According to r²SCAN+D3(BJ)-ATM, Zr incorporated on the vanadium sublattice (Zr_V) (site 2 of 2) in SrTa2V2O11 [Cm, no. 8] (1/4 substitution) (remark: doubtful: the cell isn't fully relaxed) has an energy of substitution of 0.42 eV.

According to HSE06 with spin–orbit coupling, CsAuTe [Pmma, no. 51] has a thermoelectric power of the undoped crystal at 900 K with density-of-states scattering of -853 uV/K.

According to r2SCAN, the (010) facet of MoRuAl4 [Cmmm, no. 65] (t_film = 12.7 Å) (remark: doubtful: it includes the strain energy of another functional's geometry) has an E_surf of 1.05 J/m^2.

At the r2SCAN level, TaPd [P4/nmm, no. 129] (remark: without LO-TO splitting) shows an ω_max(Γ) of 198 cm-1.

According to r²SCAN+rVV10, RbHfSe3 [C2/m, no. 12] has an average volume per atom of 29.7 Å³ per atom.

At the r²SCAN, for the best-conducting or the mean polarisation level, Fe5Ni3 [P4/mmm, no. 123] (remark: above a zero of ε1 at 1.35 eV that is too damped to count) shows a lowest plasmon energy for the electric field along the most conductive direction or averaged over directions of 12.07 eV.

At the r²SCAN+rVV10 level, C2H2N4O12 [P21/c] shows a m_h* (⊥ ab plane) of 4.0 m_0, a hole effective mass along the b axis of 5.2 m_0 and a hole effective mass along a of 11 m_0.

According to r²SCAN+rVV10, Sr5MnS6 [C2/m, no. 12] has a Néel temperature T_N of 2.1 K, a T_MF of 3.0 K, a paramagnetic Curie temperature θ_p of -3.5 K and a magnon bandwidth of 0.33 meV.

At the r2SCAN level, a random mixed crystal of Ta0.5Nb1.5Se3 [P21/m, no. 11] shows an E_f of -0.97 eV per atom.

At the r2SCAN level, Pd4Cu5 [I4/mmm, no. 139] shows a net spin moment of 0.00 μ_B/atom.

At the HSE06 with spin–orbit coupling level, RuAsP [Pmn21] shows an intrinsic electrical conductivity divided by the relaxation time at 600 K of 0.00059 ×10¹⁸ per Ω m s and an intrinsic electrical conductivity divided by the relaxation time at 900 K of 0.028 ×10¹⁸ per Ω m s.

At the r²SCAN+rVV10 level, RbMn3Sb5 [P6/mmm, no. 191] shows a Mn 3d partial density of states at the Fermi level per eV per Mn atom of 0.51, a Sb 5s partial density of states at the Fermi level per eV per Sb atom of 0.019 and a Sb 5p partial density of states at the Fermi level per eV per Sb atom of 0.36.

According to r2SCAN, Zr5Ni4P4 [I4/m, no. 87] has a shear modulus of 98.6 GPa, a Young's modulus of 249 GPa, a Poisson ratio (ν) of 0.26, a density of 7.03 g/cm3, an inverse volume compressibility of 176 GPa and an elastic anisotropy (universal index) of 0.07.

At the TM level, Hf2N [I41/amd] shows an average volume per atom of 15.3 Å³ per atom.

At the HSE06 with spin–orbit coupling level, electron carriers in GaSiTe [R-3m, no. 166] shows a peak thermoelectric power factor per relaxation time at room temperature of 14 ×10¹⁰ W/(m K² s), a peak thermoelectric power factor per relaxation time at 600 K of 44 ×10¹⁰ W/(m K² s) and a peak thermoelectric power factor per relaxation time at 900 K of 86 ×10¹⁰ W/(m K² s).

At the r²SCAN+rVV10 level, C6H14Cl4N4 [Pnnm, no. 58] shows a root mean square displacement (RMSD) of C along the crystallographic a axis at 298 K of 0.135 Å, an rms vibrational amplitude of C in the b direction at 298 K of 0.134 Å, a 298 K rms displacement ⟨u_c²⟩^(1/2) of carbon atoms of 0.110 Å, a root mean square displacement (RMSD) of H along the crystallographic a axis at 298 K of 0.189 Å, an rms vibrational amplitude of H in the b direction at 298 K of 0.205 Å and a 298 K rms displacement ⟨u_c²⟩^(1/2) of hydrogen atoms of 0.172 Å.

At the PBEsol+DMFT level, TiAl5 [Cm, no. 8] shows a largest paramagnetic-state d-shell local moment at long times of 0.178 μ_B, a maximum instantaneous local moment of a d shell of 1.671 μ_B and a quasiparticle mass enhancement of 1.100.

According to r²SCAN with spin–orbit coupling, LiYCu2P2 [P-3m1, no. 164] (remark: The undoped crystal's own electrons and holes change the coefficient by 10 μV/K or more up to 10²⁰ per cm³ at 300 K, up to 10²¹ at 600 K and up to 10²¹ at 900 K, and the second set's often at heavier doping and lower temperature too. Those values, of which some even have their sign reversed, hang on the overlap, and on giving electrons and holes the same relaxation time. r2SCAN can close a real gap. HSE06 gives these bands no gap) has an intrinsic σ/τ along the a axis at room temperature of 63 ×10¹⁸ per Ω m s, an intrinsic σ/τ along the a axis at 600 K of 65 ×10¹⁸ per Ω m s, an intrinsic σ/τ along the a axis at 900 K of 68 ×10¹⁸ per Ω m s, an undoped electrical conductivity over relaxation time along the c axis at room temperature of 76 ×10¹⁸ per Ω m s, an undoped electrical conductivity over relaxation time along the c axis at 600 K of 78 ×10¹⁸ per Ω m s and an undoped electrical conductivity over relaxation time along the c axis at 900 K of 81 ×10¹⁸ per Ω m s.

According to r2SCAN, CsSnI2Br [Pmmm, no. 47] (relaxed from P21/m) has an E_f of -1.25 eV per atom.

According to r2SCAN, YMgHg2 [Fm-3m] has a Mg–Hg nearest-neighbor distance of 3.09 Å and an Y–Hg nearest-neighbor distance of 3.09 Å.

At the HSE06 with spin–orbit coupling level, electron carriers in VO(PO4) [P4/n, no. 85] shows a Seebeck coefficient S at T = 900 K and doping concentration 1e+18 cm⁻³ of -823 uV/K, a Seebeck coefficient S at T = 900 K and doping concentration 1e+19 cm⁻³ of -624 uV/K, a Seebeck coefficient S at T = 900 K and doping concentration 1e+20 cm⁻³ of -426 uV/K and a Seebeck coefficient S at T = 900 K and doping concentration 1e+21 cm⁻³ of -230 uV/K.

At the r2SCAN level, MnTc3O8 [Cm, no. 8] (nonmagnetic calculation) shows an E_f of -1.61 eV per atom.

At the HSE06 level, Ra2SrV2O8 [R3m, no. 160] shows a calculated bandgap energy of 5.33 eV.

At the r2SCAN level, Li3YBi2Se6 [C2/m, no. 12] shows an average Li Bader charge of 0.91 e, an average Y Bader charge of 1.97 e, an average Bi Bader charge of 1.19 e and an average Se Bader charge of -1.18 e.

According to r2SCAN, Ag2CrV2S6 [C2/m] has a m_e* of 2.60 m_0.

At the r²SCAN+rVV10 level, Hg2InBr [Cmcm, no. 63] shows a plasma energy of 2.66 eV, an rms electron group velocity at E_F of 8.39 ×10⁵ m/s, a resistivity–mean free path product (ρλ) of 62.9 ×10⁻¹⁶ Ω m², a minimum plasma frequency of 1.21 eV, a plasma frequency along the direction where it is highest of 3.23 eV and a ρ_0λ along the best axis of 46.0 ×10⁻¹⁶ Ω m².

According to r²SCAN+U+rVV10, Cr3SeI7 [P3m1, no. 156] has an energy above hull (E_hull) of 28 meV per atom, a density of 5.38 g/cm3 and a formation energy with SOC of -0.547 eV per atom.

According to strained cells' levels (r²SCAN, without spin-orbit coupling), Li5BaYCdBi2Sb2 [P3m1] (temperature: 600, bands: hse06, carriers: electrons, doping: 19) has an electron deformation potential of 2.5 eV.

At the r²SCAN+rVV10 level, La4AsTe2Se [P2/m, no. 10] shows a N(E_F) with SOC of 0.47 per eV per atom.

According to HSE06 with spin–orbit coupling, electrons in TeO3 [R-3c] has a peak thermoelectric power factor per relaxation time at room temperature of 3.0 ×10¹⁰ W/(m K² s), a peak thermoelectric power factor per relaxation time at 600 K of 8.2 ×10¹⁰ W/(m K² s) and a peak thermoelectric power factor per relaxation time at 900 K of 15 ×10¹⁰ W/(m K² s).

According to r²SCAN+rVV10 with HSE06 band edges, the CaSc2O4(001) [Pnma]/ZrSe2(0001) [P-3m1] heterojunction has a valence band offset of CaSc2O4 with respect to ZrSe2 of -0.934 eV and a conduction band offset of CaSc2O4 with respect to ZrSe2 of 3.42 eV.

At the vdW-DF2 level, tetragonal TiRh shows an average volume per atom of 15.9 Å³ per atom. In experiments on it, the volume is 14.60 Å³/atom (diffraction).